First-principles data

Compound, Symmetry, Case, Functional, Result, experimental value
L21 AlRu2Nb, -, -, GGA-PBEsol, lowest Γ-point phonon frequency excluding acoustic modes (imaginary reported as negative) 203.2 cm^-1; αV/3 (300 K) 6.070 ppm/K; average Grüneisen parameter at 300 K 1.748; Cp at 300 K 91.32 J/(mol K); S at 298.15 K 103.16 J/(mol K), -
orthorhombic PdLaGe, "Imm2, No. 44", -, "a learned potential, quasi-harmonic to first order, at constant pressure, on a structure that the potential relaxed and DFT didn't", heat capacity at constant pressure at 300 K by a learned potential 74.1 J/(mol K), -
antifluorite magnesium stannide (Mg2Sn), -, -, PET-OMAD-S (machine-learned potential), αV/3 (300 K) 17.34 ppm/K; average Grüneisen parameter at 300 K 1.438; Cp at 300 K 72.57 J/(mol K); S at 298.15 K 108.21 J/(mol K), "linear thermal expansion coefficient = 15 10⁻⁶/K (293 K), Grüneisen parameter = 1.27 (high-temperature value, thermal expansion), heat capacity = 72.5 J/(mol K) (300 K), standard entropy = 24.25 cal/(mol K) (298 K)"
orthorhombic ZnYCsTe3, "Cmcm, No. 63", element: Cs, "PBEsol, harmonic", "ratio of upper to lower edge frequency of the lowest phonon band gap (PBEsol, 1 if no gap) 1; harmonic ZPVE at the GGA-PBEsol level 18.2 meV/atom; vibrational contribution to the entropy at T = 298 K from DFT-PBEsol 285.6 J/(mol K); normalized first moment of the Cs partial phonon DOS (PBEsol) 50 cm^-1; mean force constant of Cs (PBEsol) 21 N/m; one-dimensional root mean square displacement of cesium atoms at 0 K (PBEsol) 0.0533 angstrom", -
Gd2NF3, P-4m2, -, "harmonic phonons (r²SCAN, with PBEsol's Born charges)", upper edge divided by lower edge of the lowest-frequency gap in the r2SCAN phonon spectrum (set to 1 without a gap) 1; DFT-r2SCAN zero point energy 48.7 meV/atom; entropy of lattice vibrations at 298 K at the r2SCAN level 152.4 J/(mol K); CV(298 K) from r2SCAN harmonic phonons 128.4 J/(mol K), -
rhombohedral Ga4P3As, "R3m, No. 160", -, GGA-PBEsol, S at 298.15 K 221.44 J/(mol K), -
hexagonal close-packed magnesium (Mg), -, at 2 GPa, GGA-PBE, lowest Γ-point phonon frequency excluding acoustic modes (imaginary reported as negative) 131.8 cm^-1; αV/3 (300 K) 19.53 ppm/K; in-plane (⊥ c) coefficient of linear thermal expansion at 300 K 17.92 ppm/K; average Grüneisen parameter at 300 K 1.435; Cp at 300 K 24.19 J/(mol K); S at 298.15 K 30.38 J/(mol K), "Mg (P63/mmc) at ambient pressure: linear thermal expansion coefficient = 27 10⁻⁶/K (>99% purity), linear thermal expansion coefficient = 27 10⁻⁶/K (in the basal plane, 350 K), Grüneisen parameter = 1.42, heat capacity = 24.79 J/(mol K) (mean specific heat), standard entropy = 32.68 J/(mol K) (298.15 K)"
monoclinic Na3CoF6 (sodium hexafluorocobaltate(III)), "P2_1/c, No. 14", -, "harmonic phonons (r²SCAN+U, with PBEsol+U's Born charges)", centroid of the r2SCAN+U phonon DOS 247 cm^-1; upper limit of the r²SCAN+U phonon spectrum 573 cm^-1; vibrational zero-point energy at the r2SCAN+U level 45.9 meV/atom; phonon heat capacity at 298 K in the harmonic approximation (r2SCAN+U) 217 J/(mol K), -
tetragonal Ba4Sb2O, "I4mm, No. 107", -, "a learned potential, harmonic, at constant volume, on a structure that the potential relaxed and DFT didn't", "constant-volume heat capacity CV at 298 K (MLIP, harmonic approximation) 169.4 J/(mol K)", -
orthorhombic Sn4Ga2Sr, "Amm2, No. 38", element: Sr, "PET-MAD, harmonic (on a structure that the potential relaxed and DFT didn't)", "upper-to-lower edge frequency ratio of the lowest phonon band gap (machine-learning potential, 1 if no gap) 1; zero-point energy from a machine-learned potential 22.1 meV/atom; vibrational entropy at 298 K by a learned potential 301.0 J/(mol K); constant-volume heat capacity CV at 298 K (MLIP, harmonic approximation) 168.7 J/(mol K); centroid of the Sr partial VDOS from a machine-learned force field (MLFF) 74 cm^-1; 1D u_rms (Sr, 298 K, ML potential) 0.149 angstrom", -
Zn2(NH2)F3, Cm, -, "r²SCAN+rVV10, harmonic, at constant volume", CV(298 K) from r2SCAN harmonic phonons 137.6 J/(mol K), -
tetragonal NaCsTe, "P4/nmm, No. 129", element: Na, "r²SCAN+rVV10, harmonic, at constant volume", CV(298 K) from r2SCAN harmonic phonons 73.2 J/(mol K), -
cubic CuLiS, "F-43m, No. 216", -, "r²SCAN, harmonic", upper edge divided by lower edge of the lowest-frequency gap in the r2SCAN phonon spectrum (set to 1 without a gap) 1.4; DFT-r2SCAN zero point energy 43.7 meV/atom; entropy of lattice vibrations at 298 K at the r2SCAN level 83.4 J/(mol K); CV(298 K) from r2SCAN harmonic phonons 65.7 J/(mol K), -
tetragonal La2SbP, "P4/mmm, No. 123", -, GGA-PBEsol, αV/3 (300 K) 11.37 ppm/K; average Grüneisen parameter at 300 K 1.694; Cp at 300 K 97.92 J/(mol K); S at 298.15 K 156.84 J/(mol K), -
L12 NbZn3, Pm-3m, -, PET-OMAD-S (machine-learned potential), lowest Γ-point phonon frequency excluding acoustic modes (imaginary reported as negative) 134.5 cm^-1; αV/3 (300 K) 14.00 ppm/K; average Grüneisen parameter at 300 K 2.087; Cp at 300 K 97.08 J/(mol K); S at 298.15 K 133.64 J/(mol K), -
hexagonal close-packed lutetium (Lu), -, at 1.5 GPa, GGA-PBEsol, lowest Γ-point phonon frequency excluding acoustic modes (imaginary reported as negative) 75.76 cm^-1; αV/3 (300 K) 7.662 ppm/K; average Grüneisen parameter at 300 K 0.809; Cp at 300 K 25.78 J/(mol K); S at 298.15 K 49.41 J/(mol K), "Lu (P63/mmc) at ambient pressure: heat capacity = 26.9 J/(mol K) (298.15 K, evaluated compilation); Lu (hcp, P63/mmc) at ambient pressure: linear thermal expansion coefficient = 9.9 10⁻⁶/K (298 K), Grüneisen parameter = 1.15, standard entropy = 50.96 J/(mol K) (298.15 K)"